DFT results

| crystal | symmetry | case | experimental value | theory | result |
|---|---|---|---|---|---|
| trigonal GaCuAg | P3m1 | - | - | PBEsol | lowest optical phonon at the zone centre (negative if imaginary) 70.80 cm⁻¹; resistivity from phonons at 300 K (in the basal plane) 8.312 μΩ cm; resistivity from phonons at 300 K (along c) 9.099 μΩ cm; electron-phonon coupling constant λ 0.510; electrons' mean free path at 300 K 9.992 nm |
| cubic RuPdGe | F-43m | - | - | PBEsol | lowest optical phonon at the zone centre (negative if imaginary) 200.2 cm⁻¹; electron-phonon coupling constant λ 0.315; electrons' mean free path at 300 K 7.682 nm |
| tetragonal GaInPSb | P4mm | - | - | PBEsol | lowest optical phonon at the zone centre (negative if imaginary) 19.72 cm⁻¹ |
| Cd3SSe2 | I-4m2 | - | - | PET-OMat-S (machine-learned potential) | lowest optical phonon at the zone centre (negative if imaginary) 40.97 cm⁻¹ |
| TiTaAl2 | P4/mmm | - | - | PBE | lowest optical phonon at the zone centre (negative if imaginary) 129.5 cm⁻¹ |
| D022 niobium trialuminide | I4/mmm | +1% [110] uniaxial strain | - | PET-MAD-S 1.6 (machine-learned potential) | lowest optical phonon at the zone centre (negative if imaginary) 184.6 cm⁻¹ |
| rhombohedral CdCl2 (cadmium chloride) | R-3m | +0.8% [11-20] uniaxial strain | - | PBE+D3(BJ) | lowest optical phonon at the zone centre (negative if imaginary) 125.8 cm⁻¹; mean lattice thermal conductivity at 300 K 2.238 W/(m K); lattice thermal conductivity across the c axis at 300 K 2.925 W/(m K); lattice thermal conductivity along the c axis at 300 K 0.863 W/(m K); mean lattice thermal conductivity at 300 K with a single isotope of each element 2.252 W/(m K) |
| tetragonal TaW2 | I4/mmm | - | - | PBEsol | lowest optical phonon at the zone centre (negative if imaginary) 162.4 cm⁻¹; resistivity from phonons at 300 K (in the basal plane) 3.361 μΩ cm; resistivity from phonons at 300 K (along c) 4.033 μΩ cm; electron-phonon coupling constant λ 0.154; electrons' mean free path at 300 K 29.00 nm |
| fluorite cadmium fluoride | Fm-3m | - | thermal conductivity 4.4 W/(m K) (300 K, steady-state longitudinal heat flow) | PBEsol | lowest optical phonon at the zone centre (negative if imaginary) 218.0 cm⁻¹; mean lattice thermal conductivity at 300 K 3.774 W/(m K); mean lattice thermal conductivity at 300 K with a single isotope of each element 3.783 W/(m K) |
| cubic Li2O (lithium oxide) | Fm-3m | strained +1.5% in shear between [001] and [110] | - | WC | lowest optical phonon at the zone centre (negative if imaginary) 419.2 cm⁻¹ |
| fluorite-type SrCl2 | Fm-3m | +3% biaxial strain in the (001) plane | - | LDA | lowest optical phonon at the zone centre (negative if imaginary) 143.9 cm⁻¹ |
| cubic perovskite potassium magnesium chloride | - | - | - | PBE | lowest optical phonon at the zone centre (negative if imaginary) 54.95 cm⁻¹ |